Calculated properties

Within r²SCAN, Ag2Pd3O8 [#12] is found to have a calculated band-gap energy of 0.00 eV.
A free-standing 2D crystal of SnPt2Se6 [#162] (1L) was studied in HSE06+D3, where its calculated band-gap energy equals 2.28 eV.
Within HSE, perovskite potassium magnesium fluoride (sheared by +2.25% between the [001] and [110] axes) is found to have a calculated band-gap energy of 9.45 eV.
Within r²SCAN, Sc2CrRh5B2 [#127] is found to have a calculated band-gap energy of 0.00 eV.
When Cs2HgSe2 (Pbam) is measured, the optical gap is 3.0 eV (at an unstated temperature, by diffuse reflectance, on a powder). Within HSEsol, Cs2HgSe2 [#12] (+2.4% (001) biaxial strain, out-of-plane dimension fixed) is found to have a calculated band-gap energy of 2.46 eV.
The (11-20) surface of LiAgC2 [P-6m2] (5.6 Å film) was studied in HISS, where its calculated band-gap energy equals 3.30 eV.
In the lab, YPO4 (I41/amd) shows an optical gap of 8.55 eV (powder, 7 K, exciton peak in VUV luminescence excitation spectrum). monazite-type yttrium phosphate was studied in HSE, where its calculated band-gap energy equals 7.62 eV.
Within LDA, Y2PdRh [P4/mmm] is found to have a calculated band-gap energy of 0.00 eV.
Ce2PuBr8 [#12] was studied in HSE, where its calculated band-gap energy equals 0.24 eV.
Within HISS, a (101) slab of Zr4CoAg [#124] (8.3-Å-thick slab) is found to have a calculated band-gap energy of 0.00 eV.
In the lab, MgGa2Se4 (defect chalcopyrite-like, tetragonal, I-4) shows a band gap of 2.96 eV (powder, 300 K, UV-Vis-NIR diffuse reflectance). Within GW (G0W0@r²SCAN), MgGa2Se4 [Fd-3m] is found to have a calculated band-gap energy of 1.66 eV.
Within HSE, MgGa2SSe3 [#1] (+1% axial strain in the [001] direction) is found to have a calculated band-gap energy of 3.06 eV.
ordered Ga0.25Al0.75As0.5Sb0.5 [#156] was studied in HSE03, where its calculated band-gap energy equals 0.26 eV.
BaAgMnSe3 [P21/m] was studied in HSE, where its calculated band-gap energy equals 0.00 eV.
Cs3NdBi2Te6 [C2/m] was studied in HSE (remark: 4f levels left out), where its calculated band-gap energy equals 2.31 eV.
Within LDA, cobalt metaphosphate (CoP2O6) [#162] (remark: not the ground state) is found to have a calculated band-gap energy of 0.00 eV.
Within HSE, C9H9NO2S [#2] is found to have a calculated band-gap energy of 5.22 eV.
CoTeSe2 [#11] was studied in r²SCAN+rVV10, where its calculated band-gap energy equals 0.00 eV.
ordered Mg0.875Cd0.0625Zn0.0625O [#123] was studied in HSE, where its calculated band-gap energy equals 4.56 eV.
Within r²SCAN, Cs2AgZn(SCN)5 [#31] is found to have a calculated band-gap energy of 3.35 eV.
CdZn2Bi2 [#164] was studied in GGA-PBEsol, where its calculated band-gap energy equals 0.00 eV.
selenium dioxide (SeO2) [#9] was studied in HSE, where its calculated band-gap energy equals 4.40 eV.
Ta2AuSi [#123] was studied in HSE, where its calculated band-gap energy equals 0.00 eV.
Within HSE, Ca2HoSbO6 [#146] (remark: 4f levels left out) is found to have a calculated band-gap energy of 5.57 eV.